First-principles data

* Li3TbDy2Se6 [C2/m]: r²SCAN shifted to the HSE06 gap refractive index extrapolated to infinite wavelength 2.47, clamped-ion dielectric permittivity ε(∞) 6.12, n at 589 nm 2.65, Δn (long-wavelength limit) 0.110, birefringence (λ = 589 nm) 0.150, direct optical absorption onset E_onset at 1 μm⁻¹ 3.47 eV
* LuOF [P21/c]: r²SCAN+rVV10 ρ 8.83 g/cc, decomposition energy (negative if stable) -14 meV per atom, cohesive energy (E_coh) 6.97 eV atom⁻¹
* ZnFe3(P2O7)2 [P21/c]: r²SCAN+U shifted to the HSE06 gap refractive index extrapolated to infinite wavelength 1.76, clamped-ion dielectric permittivity ε(∞) 3.11, n at 589 nm 1.78, Δn (long-wavelength limit) 0.008, birefringence (λ = 589 nm) 0.008, Abbe no. 51
* La4Ti3O12 [P-1]: r²SCAN K/G 1.85, longitudinal speed of sound 6.11 km/s, shear wave velocity 3.43 km/s, mean sound speed 3.82 km/s, Debye temperature θD 483 K, minimum lattice thermal conductivity 1.3 W m-1 K-1
* BN [F-43m], vacancy–S complex (V_B–S_N): r²SCAN (remark: S_N–v_B(0) has rearranged away from the named sites) transition level ε(+1/0) measured from the VBM 0.32 eV, acceptor ionization energy (0/-1) 2.01 eV
* KMg2BiSe [P21/c], (011) facet: r²SCAN+rVV10 (remark: may be polar) surface energy per unit area 0.53 J m⁻²
* Nb12PtIn3 [Pmmm]: r²SCAN width of the energy range where the principal components of Re ε differ in sign 0.00 eV, mean ε2 over 800–2500 nm (interband only, no Drude term) 57
* tetragonal IrO2(110)/cubic Ta(100): r²SCAN+rVV10 work of interfacial separation 6.09 J m⁻², d_min (film–substrate) 2.07 Å, CPD 2.21 eV
* cubic InAs(110)/hexagonal BeO(10-10), lattice match 2: r²SCAN+rVV10 work of interfacial separation 0.658 J m⁻², d_min (film–substrate) 2.32 Å, potential step due to the interface dipole 0.251 eV
* SrLuCuS3 [Cmcm], Cu-on-Lu antisite: DD-RSH-CAM (remark: further charges may be stable) acceptor ionization energy (0/-1) 0.90 eV, transition level ε(0/-1) measured down from the CBM 1.89 eV, transition level ε(-1/-2) measured from the VBM 1.47 eV, transition level ε(-1/-2) measured down from the CBM 1.32 eV
* Mg2CoGa [P63/mmc]: r²SCAN (remark: metallic, and in good metals electrons carry most of the heat) K/G 1.72, longitudinal speed of sound 5.29 km/s, shear wave velocity 3.03 km/s, mean sound speed 3.37 km/s, Debye temperature θD 392 K, minimum lattice thermal conductivity 0.97 W m-1 K-1
* LaZr2Ir2 [I4/mmm]: GGA-PBEsol (remark: without LO-TO splitting) highest optical phonon frequency at Γ 231 1/cm
* cubic antiperovskite Ca3BiN, at 600 K: r²SCAN κL 2.5 W m-1 K-1, phonon thermal conductivity of the isotopically pure crystal 2.6 W m-1 K-1, lattice thermal conductivity including grain-boundary scattering (100 nm grains) 2.1 W m-1 K-1, phononic thermal diffusivity 1.5 mm²/s, CV 1.74 MJ/(m³ K), heat-capacity-weighted mean anharmonic linewidth relative to frequency (%) 4.7
* NbFeCoSi [F-43m]: BEEF-vdW ΔEf -0.39 eV atom⁻¹
* Mg6Ag2Ga [Immm]: r²SCAN Ag-4d N(EF) per eV per Ag atom 0.027, Ga-4s N(EF) per eV per Ga atom 0.066, Ga-4p N(EF) per eV per Ga atom 0.47
* Cu4Si [I4/m]: WC density of states within about 0.2 eV of the Fermi energy 0.260 states/eV per atom
* Hf0.38Zr0.29La0.21Mg0.12O0.89N0.59 glass: r²SCAN+rVV10 (remark: a learned potential made the glass) electronic dielectric constant εel 5.42, ε_static 24.9
* SrAu3Zn2 [Cmcm]: r²SCAN ρλ product along the least favorable axis 31.9 ×10⁻¹⁶ Ω m²
* Ge0.25Pt0.75O2 [P42/mnm], random alloy: r²SCAN (remark: The cell didn't keep the structure that is given, since the atoms of one kind of site moved 0.22 Å together, so its values are those of a distorted form) mixing enthalpy ΔH_mix -16.6 meV per atom, regular solution parameter Ω -0.265 eV per shared site, ρ 10.46 g/cc, volume in excess of the Vegard's law prediction -0.8 %
* Y6ZnSi2S14 [P3]: r²SCAN shear elastic modulus 33.5 GPa, Young's modulus of elasticity 86.8 GPa, ν 0.30, ρ 3.84 g/cc, hydrostatic bulk modulus 69.9 GPa, universal elastic anisotropy index 0.96 [measured: Y6ZnSi2S14 (hexagonal, P63): density = 3.902 g/cm³ (single crystal, calculated from X-ray cell)]
* Al8N4AsP3 [Cm], +2.25% uniaxial strain along [010]: GGA-PBEsol volume per atom 15.0 Å³/atom
* Sr2ScZrO6 [P21/c]: r²SCAN second-order elastic constant C46 -1.4 GPa
* PdGaO2 [R-3m]: GGA-PBEsol bulk resistivity at room temperature 4.5 uOhm cm
* Tl2Ti2O5 [C2/m]: r²SCAN+rVV10 ΔEf -2.49 eV atom⁻¹
* MgCd2I6 [C2/m]: r²SCAN+rVV10 average atomic basin volume of magnesium from Bader analysis 6.6 Å^3, average atomic basin volume of cadmium from Bader analysis 18.5 Å^3, average atomic basin volume of iodine from Bader analysis 45.8 Å^3
* Fe3Sn [P63/mmc], +1% biaxial strain in the (10-10) plane, other dimensions held: GGA-PBEsol density of states within about 0.2 eV of the Fermi energy 0.654 states/eV per atom, spin polarization near the Fermi level -4.81 %, highest spin moment of any atom 2.279 μB, ΔE vs. the undeformed cell 3.068 meV per atom, mean in-plane normal stress in the tension-positive convention 3.514 GPa [measured: unstrained Fe3Sn (P63/mmc): ordered moment = 2.2 μB (for Fe, saturation magnetisation)]
* InGa3AlAs2Sb3 [Cm]: HSE06 theoretical smallest direct gap 0.809 eV
* Ni4CuSn [C2/m]: SevenNet-0 (machine-learned potential) (remark: without LO-TO splitting) highest optical phonon frequency at Γ 233 1/cm
* Cs3CeBi2S6 [C2/m]: r²SCAN+rVV10 DOS-weighted average of E − E_VBM over occupied Bi 6s states -11.09 eV, 6p orbital population per Bi atom (occupied states) 2.1, 3p orbital population per S atom (occupied states) 4.9, DOS-weighted average of E − E_VBM over occupied S 3p states -3.12 eV
* B2PSb [R3m], +1.5% biaxial strain in the (11-20) plane: HLE17 theoretical Eg 0.87 eV
* Sr2Rh3CuSn4 [P-4m2]: r²SCAN width of the energy range where the principal components of Re ε differ in sign 0.00 eV, mean ε2 over 800–2500 nm (interband only, no Drude term) 36
* Li2Mg2Si4O11 [P-1]: r²SCAN 3p orbital population per Si atom (occupied states) 0.9, DOS-weighted average of E − E_VBM over occupied Si 3p states -4.26 eV, 2p orbital population per O atom (occupied states) 5.2, DOS-weighted average of E − E_VBM over occupied O 2p states -2.39 eV